Calculated properties

Crystal & Space group & Case & Method & Result \\
\hline
monoclinic SnSi$_3$ & Cm & - & DFT (r2SCAN) & volume 24 Å³ per atom \\
GaO & P41212 & at 300 K & DFT (r2SCAN) & lattice thermal conductivity (a) 8.0 W/(m K); lattice thermal conductivity (b) 8.0 W/(m K); lattice thermal conductivity (c) 11 W/(m K) \\
tetragonal Ca$_3$Y$_2$Si$_3$O$_{12}$ & I4$_1$/acd & - & an estimate of Ce³⁺'s light (r²SCAN+U ΔSCF and a learned potential's force constants) & estimated Stokes shift of Ce³⁺ 0.35 eV; estimated width of each of Ce³⁺'s two emission bands at 300 K 254 meV \\
tetragonal BaGd$_2$PdO$_5$ & P4/mbm & - & DFT (r2SCAN) & rms displacement at 298 K (Ba, c) 0.092 Å; rms displacement at 298 K (Ba, perpendicular to c) 0.083 Å; rms displacement at 298 K (Gd, c) 0.068 Å; rms displacement at 298 K (Gd, perpendicular to c) 0.065 Å; rms displacement at 298 K (Pd, c) 0.052 Å; rms displacement at 298 K (Pd, perpendicular to c) 0.064 Å \\